Simulation summary

Task: estimate the r2SCAN result for tetragonal CeFeSi (space group P4/nmm, no. 129).
Answer: G 37.3 GPa, modulus of elasticity 92.1 GPa, Poisson's ratio 0.23, ρ_calc 6.58 g/cm^3, modulus of hydrostatic compression 57.6 GPa and universal anisotropy factor AU 2.4

Q: What does r2SCAN give for trigonal AgMg3Zn8 (space group P3m1, no. 156)?
A: The G is 44.5 GPa, the modulus of elasticity is 113 GPa, the Poisson's ratio is 0.27, the ρ_calc is 6.20 g/cm^3, the modulus of hydrostatic compression is 80.8 GPa and the universal anisotropy factor AU is 0.43.

Q: What does r2SCAN give for hexagonal CuSnTi (space group P6_3mc, no. 186)?
A: The G is 56.0 GPa, the modulus of elasticity is 142 GPa, the Poisson's ratio is 0.27, the ρ_calc is 7.59 g/cm^3, the modulus of hydrostatic compression is 93.9 GPa and the universal anisotropy factor AU is 0.72.

Task: estimate the r2SCAN result for rhombohedral BBr2KO3Zn2 (space group R32, no. 155).
Answer: G 13.5 GPa, modulus of elasticity 35.9 GPa, Poisson's ratio 0.33, ρ_calc 3.19 g/cm^3, modulus of hydrostatic compression 29.2 GPa and universal anisotropy factor AU 3.6

Task: estimate the r2SCAN result for orthorhombic B4CoW3 (space group Pmm2, no. 25).
Answer: G 192 GPa, modulus of elasticity 485 GPa, Poisson's ratio 0.26, ρ_calc 13.9 g/cm^3, modulus of hydrostatic compression 342 GPa and universal anisotropy factor AU 0.10

Q: What does r2SCAN give for tetragonal zinc tin phosphide (space group P-4m2, no. 115)?
A: The G is 43.9 GPa, the modulus of elasticity is 110 GPa, the Poisson's ratio is 0.25, the ρ_calc is 4.52 g/cm^3, the modulus of hydrostatic compression is 74.5 GPa and the universal anisotropy factor AU is 0.55.
Experimentally, ZnSnP2 (chalcopyrite, I-42d) has a density of 4.527 g/cm³ (X-ray) and a bulk modulus of 69.4 GPa (298 K).

Q: What does r2SCAN give for trigonal CoNi2Sb6 (space group P-31m, no. 162)?
A: The G is 69.9 GPa, the modulus of elasticity is 170 GPa, the Poisson's ratio is 0.22, the ρ_calc is 8.05 g/cm^3, the modulus of hydrostatic compression is 99.1 GPa and the universal anisotropy factor AU is 0.53.

Task: estimate the r2SCAN result for tetragonal CoPt3Sc2Si4 (space group P-4m2, no. 115).
Answer: G 61.3 GPa, modulus of elasticity 163 GPa, Poisson's ratio 0.33, ρ_calc 9.03 g/cm^3, modulus of hydrostatic compression 156 GPa and universal anisotropy factor AU 0.32

Task: estimate the r2SCAN result for Sc2PdSn2 (space group C2/m).
Answer: G 34.5 GPa, modulus of elasticity 91.6 GPa, Poisson's ratio 0.33, ρ_calc 6.65 g/cm^3, modulus of hydrostatic compression 88.8 GPa and universal anisotropy factor AU 0.29

Q: What does r2SCAN give for petzite (Ag3AuTe2)?
A: The G is 11.6 GPa, the modulus of elasticity is 32.0 GPa, the Poisson's ratio is 0.38, the ρ_calc is 8.98 g/cm^3, the modulus of hydrostatic compression is 46.2 GPa and the universal anisotropy factor AU is 0.31.
As measured, it has a density of 9.214 g/cm³ (petzite, 298 K, X-ray density) and a bulk modulus of 52 GPa (cubic petzite, powder, high-pressure XRD).

Q: What does r2SCAN give for Ba2Pt3AgGa4 (space group P-4m2)?
A: The G is 17.3 GPa, the modulus of elasticity is 48.6 GPa, the Poisson's ratio is 0.40, the ρ_calc is 9.64 g/cm^3, the modulus of hydrostatic compression is 84.8 GPa and the universal anisotropy factor AU is 2.4.

Q: What does r2SCAN give for hexagonal NiPrZn4 (space group P-6m2, no. 187)?
A: The G is 46 GPa and the modulus of elasticity is 119 GPa.